First-principles data

With r2SCAN+rVV10, we obtain for monoclinic Li3TaO4(001) deposited on monoclinic As2Se3(010) a work of separation of 0.371 J/m², a shortest distance across of 2.78 Å and an interface dipole of 0.168 eV. With r²SCAN, we obtain for RbHf2(PO4)3 [R-3c] an electrons per atom (filled shells, O 2p) of 5.0 and a band centre from the valence band top (filled shells, O 2p) of -2.68 eV. With r²SCAN, we obtain for ZnSnP2O7 [P-1] (at a temperature of 300 K) a lattice thermal conductivity of 1.5 W/(m K), an isotopically pure lattice thermal conductivity of 1.5 W/(m K), a lattice thermal conductivity in 100 nm grains of 1.2 W/(m K), a lattice thermal diffusivity of 0.74 mm²/s, an isochoric heat capacity of 2.00 MJ/(m³ K) and a heat capacity weighted anharmonic linewidth percent of frequency of 3.8. Calculations on spinel MgRh2O4 with r2SCAN + spin-orbit coupling (remark: The undoped crystal's own electrons and holes change the coefficient by 10 μV/K or more up to 10¹⁸ per cm³ at 900 K, and the second set's often at heavier doping and lower temperature too. Those values hang on the gap, and on giving electrons and holes the same relaxation time. r2SCAN usually makes a gap too narrow. HSE06 gives these bands a gap of 3.12 eV; The holes are so heavy that they may hop rather than move in bands, which the calculation assumes) yield a undoped Seebeck coefficient with scattering by density of states (900 K) of -901 μV/K. With evGW0@r2SCAN, we obtain for SnSi3 [P-4m2] (ε_[100] = -1.5%, uniaxial) a computed band gap of 0.61 eV. With r²SCAN, we obtain for a (110)-oriented Hf3Ge2 surface [P4/mbm] a work function of 4.26 eV. With DD-r2SCANH+SOC, we obtain for t-LaVO4 (at p = 1.5 GPa) a computed band gap of 5.66 eV. Measurements on LaVO4 (P21/c) find an optical gap of 3.4 eV (roughly, from a Tauc plot that assumes an indirect gap, at room temperature, by diffuse reflectance, on a polycrystal). With r2SCAN+rVV10 with HSE06 band edges, we obtain for I_Se in BiIn2Se4 [P4/nnc] (defect formation energy minimized over growth conditions) (remark: further charges may be stable) a formation energy with Fermi level at valence band top (charge +1) of -0.21 eV and a formation energy with Fermi level at valence band top (charge -1) of 3.46 eV. Calculations on YAsF6 [R3] (non-spin-polarized) with r2SCAN+rVV10 yield a volume of 15.3 Å³ per atom. Calculations on Sb_Te (site 5 of 6) in MgCd2Te3 [P3m1] (1 out of 18) with B3LYP (remark: doubtful) yield a net spin moment of the cell of 0.000 μB and a largest spin moment on one atom of 0.003 μB. Calculations on LiCaAlN2 [P21/c] with r2SCAN shifted to the HSE06 gap yield an onset of direct absorption at 1 per μm of 4.35 eV, a computed onset above band gap of 0.33 eV, an onset of direct absorption at 10 per μm of 4.63 eV, a direct absorption at 589 nm of 0.00 per μm and an efficiency of an ideal solar cell 0.5 μm thick by direct absorption of 0.0 %. Calculations on Fe2Pt4Cu3 [C2/m] with r²SCAN yield a resistivity times mean free path along worst axis of 14.9 ×10⁻¹⁶ Ω m² and a spin polarisation of current of 52 %.